DFT results

Compound  Symmetry  System  experimental value  Method  Remark  Result
CoSn2  I4/mcm  -  -  r²SCAN  -  energy of formation 0.11 eV per atom
Cu2HgGeSeS3  Cm, no. 8  conduction-band electrons  -  r²SCAN + spin-orbit coupling  The undoped crystal's own electrons and holes change the coefficient by 10 μV/K or more up to 10¹⁸ per cm³ at 600 K and up to 10¹⁹ at 900 K, and the second set's often at heavier doping and lower temperature too. Those values hang on the gap, and on giving electrons and holes the same relaxation time. r2SCAN usually makes a gap too narrow. HSE06 gives these bands a gap of 0.95 eV  Seebeck coefficient at 300 K (doping 1e+18 per cm³) -179 μV/K; Seebeck coefficient at 300 K (doping 1e+19 per cm³) -66 μV/K; Seebeck coefficient at 300 K (doping 1e+20 per cm³) -40 μV/K
mercuric peroxide  C2/m, no. 12  -  -  r²SCAN+rVV10  -  electron density of states mass 1.0 m_e; effective density of conduction states at 300 K 2.6e+19 per cm³; distance to the next conduction band 3.04 eV; hole mass 1.0 m_e; hole density of states mass 2.6 m_e; effective density of valence states at 300 K 1e+20 per cm³
RbCdGaF6  Imma, no. 74  -  -  HSE06  -  calculated band gap 6.34 eV
C13H11CoNO6  P-1  -  -  r²SCAN+rVV10  -  elastic constant (C45) 0.7 GPa; elastic constant (C46) 3.1 GPa; elastic constant (C56) -6.8 GPa
BiTeCl  P63mc  -  formation enthalpy -165 kJ/mol (at 298 K, from vapour pressures)  PBE  -  energy of formation -0.63 eV per atom
Sc3Cu4Si4  Immm, no. 71  -  -  r²SCAN  -  resistivity times mean free path along worst axis 52.7 ×10⁻¹⁶ Ω m²
C18H19NO2  P-1, no. 2  -  -  r²SCAN+rVV10  -  electron density of states mass 7.7 m_e; effective density of conduction states at 300 K 5.4e+20 per cm³; distance to the next conduction band 0.00 eV; hole mass 23 m_e; hole density of states mass 12 m_e; effective density of valence states at 300 K 1.1e+21 per cm³
hafnium disilicide  P6222, no. 180  -  -  r²SCAN  -  wavelength (dip in reflectance) 660 nm; reflectance (dip in reflectance) 50 %
InAl2P3  I-4m2, no. 119  -  -  r²SCAN  -  lowest optical phonon at the zone centre (negative if imaginary) 91.96 cm⁻¹; mean lattice thermal conductivity at 300 K 34.92 W/(m K); lattice thermal conductivity across the c axis at 300 K 40.91 W/(m K); mean lattice thermal conductivity at 300 K with a single isotope of each element 35.00 W/(m K)
amorphous Hf49Ta23Mg17Al11 oxide  -  -  -  r²SCAN+rVV10  a learned potential made the glass  mean Born charge (Al) 3.04 e; mean Born charge (Hf) 4.96 e; mean Born charge (Mg) 2.24 e; mean Born charge (O) -2.36 e; mean Born charge (Ta) 5.69 e
SnSiSe4  P-42c  -  -  r²SCAN+rVV10 shifted to the HSE06 gap  -  refractive index at long wavelengths 2.65; electronic permittivity 7.00; refractive index at 589 nm 2.90; birefringence at long wavelengths 0.091; birefringence at 589 nm 0.180; onset of direct absorption at 1 per μm 1.48 eV
B1 sodium fluoride  -  -3% biaxial strain parallel to (111)  unstrained NaF (Fm-3m): volume 12.44 Å³/atom (303 K, diffraction)  PBEsol+D3  -  volume 11.7 Å³ per atom
GaSiTe3 (10-12) surface  P-31m, no. 162  -  -  r²SCAN+rVV10  -  surface energy 0.22 J/m²
GaCrSnO6  P42nm, no. 102  -  -  r²SCAN  -  energy above hull 123 meV/atom; cohesive energy 4.78 eV/atom; density 5.97 g/cm³; formation energy with spin-orbit coupling -1.821 eV/atom
lutetium oxide hydroxide  P21/m, no. 11  -  -  HSE06  -  static permittivity 18.2